First-principles data

## Co3 Yb1 (R-3m)
DFT-r2SCAN results
mean atomic volume: 14 Å^3/atom

## GaF (gallium(I) fluoride) (P4/nmm)
r²SCAN+rVV10 results
mean atomic volume: 15 Å^3/atom

## Ti2Mn2VNiAl2 (P-4m2)
DFT-PBEsol results
remark: doubtful
mean atomic volume: 13 Å^3/atom

## Sn5S4Te (R-3m)
DFT-HSE06 results
mean atomic volume: 26 Å^3/atom

## GaC4N2H4Cl3 (C2/c)
r²SCAN+rVV10 results
mean atomic volume: 14 Å^3/atom
lab value: volume = 14.27 Å³/atom (123 K, diffraction)

## SrPd4Si (P6/mmm)
DFT-r2SCAN results
mean atomic volume: 18 Å^3/atom

## Ca2 Sr1 Te3 (P-3m1)
r²SCAN+rVV10 results
mean atomic volume: 34 Å^3/atom

## TaAlB4 (P6/mmm)
MS-PBEl results
mean atomic volume: 9 Å^3/atom

## GeTe2 (germanium ditelluride) (Pbcn)
DFT-HSE06 results
mean atomic volume: 31 Å^3/atom

## Ni0.233Rh0.767Al (Pm-3m), random solid solution
DFT-r2SCAN results
mean atomic volume: 13 Å^3/atom

## Cs1 S2 Sc1 (P-3m1)
DFT (LDA) results
mean atomic volume: 24 Å^3/atom

## Dy2YTaO7 (Cmcm)
DFT-HSE06 results
mean atomic volume: 13 Å^3/atom

## TiTe (titanium(II) telluride) (I41md)
SOGGA11 results
mean atomic volume: 22 Å^3/atom
lab value: TiTe (P63/mmc): volume = 20.34 Å³/atom (diffraction)

## NbRhSn half-Heusler
DFT-PBEsol results
mean atomic volume: 19 Å^3/atom
lab value: volume = 19.21 Å³/atom (diffraction)

## Ni5 O6 (C2/m)
r²SCAN+U results
mean atomic volume: 10 Å^3/atom

## Al1 Ca2 O6 Ta1 (R-3)
DFT-r2SCAN results
mean atomic volume: 11 Å^3/atom

## Cs2Sb2OF10 (P2/c)
DFT-r2SCAN results
mean atomic volume: 18 Å^3/atom

## Pt3 S5 Te1 (Cm), uniaxial [010] strain of +1.5%
BEEF-vdW results
remark: doubtful: it relaxed to a cell whose proportions differ from the given one's by over 8%
mean atomic volume: 23 Å^3/atom

## Mn3Ge (Fm-3m)
MACE-MPA-0 (machine-learned potential) results
mean atomic volume: 12 Å^3/atom

## ordered Sb2Se0.5Te2.5 (R-3m)
DFT (LDA) results
mean atomic volume: 30 Å^3/atom

## Al2 N1 P1 (P-4m2), uniaxial [100] strain of -1.6%
PET-OMAD-S (machine-learned potential) results
mean atomic volume: 15 Å^3/atom

## W3Mo3Ge2Si10 (P4mm)
DFT-r2SCAN results
mean atomic volume: 14 Å^3/atom

## Bi4 Cs1 K2 Rb1 Sr4 (I4mm)
WC results
mean atomic volume: 46 Å^3/atom

## Ba2 Ge3 Pd1 Pt4 (P-4m2)
DFT-r2SCAN results
mean atomic volume: 21 Å^3/atom

## CsCoCl3 (cesium trichlorocobaltate(II)) (P63/mmc), +0.75% (0001) biaxial strain
DFT-r2SCAN results
mean atomic volume: 28 Å^3/atom
lab value: unstrained CsCoCl3 (P63/mmc): volume = 27.09 Å³/atom (diffraction)

## C6 Hf1 Ti5 (P-3m1)
DFT-PBEsol results
mean atomic volume: 10 Å^3/atom

## ordered Cd0.2Zn0.8O (P-4m2)
DFT-HSE06 results
mean atomic volume: 13 Å^3/atom

## orthorhombic dicalcium stannide
DFT-r2SCAN results
mean atomic volume: 32 Å^3/atom

## C1 Ge2 Ir2 La2 (C2/m)
DFT-r2SCAN results
mean atomic volume: 20 Å^3/atom

## Au2 Li1 Na1 Pb2 Te4 (P2)
DFT-r2SCAN results
mean atomic volume: 31 Å^3/atom

## Os1 Sc6 Zn5 (Cmmm)
DFT-r2SCAN results
mean atomic volume: 18 Å^3/atom

## VSTe (P3m1)
r²SCAN+rVV10 results
mean atomic volume: 23 Å^3/atom